{"formula": "TiMnO3", "sg": "R3c", "case": "at 2.5 GPa", "xc": "DFT-PBEsol", "largest atomic spin magnetic moment [μ_B]": 4.039, "measured": "TiMnO3 (R3c) at ambient pressure: ordered moment = 3.9 μB (for Mn, at 2 K, by neutron diffraction)"}
{"formula": "Ba2CaH6", "sg": "Fm-3m", "xc": "DFT-r2SCAN", "magnetic moment [Bohr magnetons per atom]": 0.00}